DFT results

Task: estimate the r2SCAN result for Fe5Mn2Ta in No. 139.
Answer: computed fundamental gap including spin–orbit effects 0.00 eV

Q: What does r2SCAN give for substitutional Mg on the Si site complexed with a Si-on-C antisite defect in 4H-CSi?
A: The (+3/0) transition level above the valence band is 0.62 eV, the (0/-1) acceptor level above the valence band is 1.13 eV and the (-1/-2) double acceptor level above the valence band is 2.02 eV.

Q: What does r²SCAN+rVV10 give for Br2Cl4K2Nb in No. 12?
A: The density-of-states mass of conduction electrons is 1.5 mₑ, the effective density of states for electrons at room temperature is 4.7e+19 cm⁻³, the energy of the next same-spin conduction band above the lowest conduction band is 0.04 eV, the energy offset to the CBM of the other spin channel is 0.45 eV, the m_h is 1.8 mₑ and the density of states effective mass of holes is 1.1 mₑ.

Q: What does r2SCAN give for a neutral Sn vacancy in cubic BaSnO3 in Pm-3m (Sn-rich)?
A: The ΔM_tot is 0.0 μB.

Q: What does r2SCAN give for BaGa3Mg2 in No. 63?
A: The magnitude of e²qQ/h at the Mg site is 3.47 MHz and the highest zero-field quadrupole resonance frequency of the Mg nuclei is 0.968 MHz.

Q: What does r²SCAN+rVV10 give for CaHI in No. 129 (calculated at 300 K)?
A: The percentage ratio of third-order to harmonic forces under classical thermal sampling is 20, the percentage share of four-phonon interactions in the scattering of heat-conducting phonons is 7 and the coherence contribution to lattice thermal conductivity in percent is 2.

Task: estimate the r2SCAN result for Al2O3 in No. 8 (remark: without LO-TO splitting).
Answer: highest optical phonon frequency at Γ 991 cm^-1
Experiment gives Al2O3 (corundum, R-3c) a highest zone-centre phonon of 751 cm⁻¹ (ceramic, Raman backscattering).

Task: estimate the r2SCAN result for Ca2RhO4 in Cmmm.
Answer: Drude plasma frequency 0.61 eV, rms Fermi velocity ⟨v_F²⟩^(1/2) 1.41 ×10⁵ m/s, bulk resistivity × electron mean free path 198 ×10⁻¹⁶ Ω m², minimum unscreened plasma frequency 0.23 eV, plasma frequency along the direction where it is highest 0.99 eV and ρ_0λ along the best axis 82.0 ×10⁻¹⁶ Ω m²

Task: estimate the r²SCAN+U and HSE06 result for AgZnFeF6 in P-31c.
Answer: high-frequency dielectric constant 2.44, ionic dielectric constant 4.32, optical refractive index 1.56, linear birefringence 0.045, sub-bandgap reflectance 0.048 and electronic polarisability 9.58 Å³ per formula unit

Task: estimate the r2SCAN result for Ga2PtSr3 in No. 62.
Answer: average QTAIM atomic volume of Sr 23.4 Å3, average QTAIM atomic volume of Pt 34.5 Å3 and average QTAIM atomic volume of Ga 39.4 Å3

Task: estimate the r2SCAN result for Hf4NiGe in I422.
Answer: DOS at E_F 1.21 per eV per atom

Task: estimate the HSE06 with spin–orbit coupling result for As2Ca2Mg in No. 36.
Answer: undoped electrical conductivity over relaxation time along the a axis at 900 K 0.00013 ×10¹⁸ per Ω m s, undoped conductivity σ along lattice vector b divided by scattering time τ at 900 K 4.1e-05 ×10¹⁸ per Ω m s and relaxation-time-normalized electrical conductivity of the undoped crystal parallel to the c axis at 900 K 4.2e-05 ×10¹⁸ per Ω m s